Computed values

Cs2 Np1 Pu1 Se4 [P2/m], 237Np Mössbauer effect by r²SCAN+rVV10 → Np Mössbauer isomer shift with respect to NpAl2 23 mm/s
Cl6 Cs1 Nb1 [R-3], under 6 GPa by HSE06 → lowest optical phonon frequency at Γ (imaginary shown as negative) 73.42 cm⁻¹
P2 Pu1 Th1 [R-3m] by r2SCAN → Th-site Vzz 0.56 ×10²¹ V/m², Th quadrupolar asymmetry parameter ηQ 0.00, unsigned quadrupole coupling constant (QCC) of Th 41.8 MHz, highest nuclear quadrupole resonance frequency of thorium 12.5 MHz, P-site Vzz -0.11 ×10²¹ V/m², P quadrupolar asymmetry parameter ηQ 0.00
Ti(SeO3)2 [P21/c], holes by r²SCAN with spin–orbit coupling → Seebeck coefficient (1e+18 cm⁻³ doping, 300 K) 753 μV K⁻¹, Seebeck coefficient (1e+19 cm⁻³ doping, 300 K) 555 μV K⁻¹, Seebeck coefficient (1e+20 cm⁻³ doping, 300 K) 359 μV K⁻¹, Seebeck coefficient (1e+21 cm⁻³ doping, 300 K) 180 μV K⁻¹
ZnSe (001)/Co interface by r²SCAN with HSE06 band edges (remark: this method failed a lab check: a barrier's change between two contacts on one III–V crystal; this method failed a lab check: a barrier's change between two nitrides or other such compounds on Si or Ge) → Schottky barrier height for electrons 1.77 eV, Schottky barrier height for holes 0.518 eV; vs experiment: Co on ZnSe: Schottky barrier for electrons = 1.72 eV
spinel Si3N4 by r2SCAN → G-modulus 274 GPa, tensile modulus 640 GPa, Poisson's ratio σ 0.17, volumetric mass density 4.03 g/cc, bulk modulus of elasticity 322 GPa, universal anisotropy index (5G_V/GR + KV/KR − 6) 0.57; vs experiment: shear modulus = 148 GPa (γ, spinel, nanoindentation), Young's modulus = 583.8 GPa (cubic spinel (gamma), ceramic, Brillouin scattering), Poisson's ratio = 0.28 (γ, 298 K), density = 4 g/cm³ (γ), bulk modulus = 300 GPa (γ (cubic spinel), polycrystal)
ordered Zn0.5Hg0.5O [R-3m] by AFQMC → energy of cohesion 2.818 eV per atom
Ce2 O6 Zr1 [P-3m1] by r²SCAN+rVV10 → net magnetization 0.00 μB per atom
Co2 Ge1 La5 [I4/mcm] by r2SCAN (remark: metallic, and in good metals electrons carry most of the heat) → B/G 3.91, longitudinal sound velocity 2.98 km s⁻¹, transverse elastic wave velocity vt 1.30 km s⁻¹, mean sound velocity vm 1.47 km s⁻¹, Debye temperature TD 147 K, glass limit of κ_lat 0.35 W/m-K
C16H12CoN2O4 [Cc] by r²SCAN+rVV10 → B/G 3.64, longitudinal sound velocity 4.03 km s⁻¹, transverse elastic wave velocity vt 1.81 km s⁻¹, mean sound velocity vm 2.04 km s⁻¹, Debye temperature TD 277 K, glass limit of κ_lat 0.89 W/m-K
Lu5 O12 Os2 [C2/m] by r²SCAN shifted to the HSE06 gap → computed optical absorption onset relative to Eg 0.02 eV, photon energy hν at the 10 per micron onset of direct absorption 1.93 eV, optical absorption coefficient for vertical transitions at a wavelength of 589 nm 19 per μm, η_max of an ideal 0.5 μm thick solar cell (direct transitions only) 26.1 %
As2 Be1 [C2/c], electron transport by r²SCAN with spin–orbit coupling (remark: The undoped crystal's own electrons and holes change the coefficient by 10 μV/K or more up to 10¹⁸ per cm³ at 600 K and up to 10¹⁹ at 900 K, and the second set's often at heavier doping and lower temperature too. Those values hang on the gap, and on giving electrons and holes the same relaxation time. r2SCAN usually makes a gap too narrow. HSE06 gives these bands a gap of 0.92 eV) → maximum power factor per unit relaxation time (PF/τ) at 300 K 14 ×10¹⁰ W/(m K² s), maximum power factor per unit relaxation time (PF/τ) at 600 K 39 ×10¹⁰ W/(m K² s), maximum power factor per unit relaxation time (PF/τ) at 900 K 66 ×10¹⁰ W/(m K² s)
ordered InP0.2As0.8 [I-4m2], -1.2% biaxial strain parallel to (001) by PBEsol → elastic strain energy 1.921 meV/atom, mean in-plane stress σ∥ (positive = tensile) -0.947 GPa
Al2 Si2 Y1 [P-3m1] by r2SCAN → phonon energy at which the cumulative resistivity at 77 K reaches 50% of its total 15 meV
Pd3PtB [Immm] by r2SCAN → imaginary dielectric function ε2 (interband only) at 0.5 eV 70, imaginary dielectric function ε2 (interband only) at 0.75 eV 52, imaginary dielectric function ε2 (interband only) at 1 eV 39, imaginary dielectric function ε2 (interband only) at 1.25 eV 32, imaginary dielectric function ε2 (interband only) at 1.5 eV 23, imaginary dielectric function ε2 (interband only) at 2 eV 16
CsV3O6(SeO3)2 [P63] by r2SCAN → mean Bader atomic volume of cesium 34.1 Å³, mean Bader atomic volume of vanadium 6.5 Å³, mean Bader atomic volume of selenium 16.0 Å³, mean Bader atomic volume of oxygen 14.2 Å³